First-principles data

According to r²SCAN, Ca8Ni2Ag in P-1 has an energy above hull of 51 meV/atom, a cohesive energy of 2.68 eV/atom, a states at Fermi level of 0.76 per eV per atom, an unenhanced Sommerfeld coefficient of 19.7 mJ/(mol K²) and a density of 2.61 g/cm³.
At the r²SCAN level, pyrite-type PdN$_2$ in Pa$\bar{3}$, no. 205 shows a vibrational entropy (50 K) of 3.6 J/(mol K), a vibrational entropy (100 K) of 15.0 J/(mol K), a vibrational entropy (200 K) of 39.6 J/(mol K), a vibrational entropy (298 K) of 60.0 J/(mol K), a vibrational entropy (600 K) of 103.2 J/(mol K) and a vibrational entropy (1000 K) of 138.3 J/(mol K).
According to r²SCAN, cubic Au1 Li2 Sb1 in F$\bar{4}$3m, no. 216 has an energy above hull of 6 meV/atom, a cohesive energy of 2.86 eV/atom, a states at Fermi level of 0.05 per eV per atom, an unenhanced Sommerfeld coefficient of 0.48 mJ/(mol K²), a density of 7.85 g/cm³ and a formation energy with spin-orbit coupling of -0.586 eV/atom.
At the PBEsol+DMFT level, NiCr in Pmma shows an electronic heat capacity coefficient γ of 8.214 mJ/(mol K²).
According to r²SCAN, hexagonal La7 Pd3 in P6$_3$mc, no. 186 has a superconducting gap of 0.48 meV, a gap spread of 17 %, a London penetration depth of 140 nm, a coherence length of 51 nm, a Sommerfeld coefficient with phonon enhancement of 40 mJ/(K² mol of formula units) and a states of both spins at Fermi level of 0.93 per eV per atom. In experiments on it, the Sommerfeld coefficient is 50.2 mJ/(mol K²) (above 1.45 K, from the normal-state heat capacity, on a polycrystal).
According to PBEsol+DMFT, V3Cr3Sb2 in R32 (on the lattice of V3Mo3Sb2) has an electronic heat capacity coefficient γ of 33.888 mJ/(mol K²).
According to PBEsol+DMFT, rhombohedral Co1 Cu4 Ni3 in R3m, no. 160 has an electronic heat capacity coefficient γ of 71.136 mJ/(mol K²).
At the PBEsol+DMFT level, V2S3 in R-3c shows an electronic heat capacity coefficient γ of 5.365 mJ/(mol K²).
According to r²SCAN, harmonic, cubic Li3 S4 V1 in P$\bar{4}$3m, no. 215 has a ratio of the lowest phonon gap's upper edge to its lower (1 if there is no gap) by r2SCAN of 1.8, a zero-point energy by r2SCAN of 49.9 meV per atom and a vibrational entropy at 298 K by r2SCAN of 211.2 J/(mol K).
At the r²SCAN level, ScMn2SiC in Cmcm shows an energy above hull of 28 meV/atom, a cohesive energy of 5.00 eV/atom, a states at Fermi level of 0.41 per eV per atom, an unenhanced Sommerfeld coefficient of 4.80 mJ/(mol K²) and a density of 5.07 g/cm³.
At the r²SCAN level, tetragonal ordered Hf$_{0.2}$Zr$_{0.8}$Co in P4/mmm, no. 123 shows an energy above hull of 1 meV/atom, a cohesive energy of 5.61 eV/atom, a states at Fermi level of 0.50 per eV per atom, an unenhanced Sommerfeld coefficient of 2.38 mJ/(mol K²), a density of 8.49 g/cm³ and a formation energy with spin-orbit coupling of -0.339 eV/atom.
At the r²SCAN+U, quasi-harmonic to first order, at constant pressure, with the electrons' part, if any level, A-site-ordered perovskite LaCu$_3$Cr$_4$O$_{12}$ shows a heat capacity at constant pressure at 300 K by r2SCAN+U of 374 J/(mol K).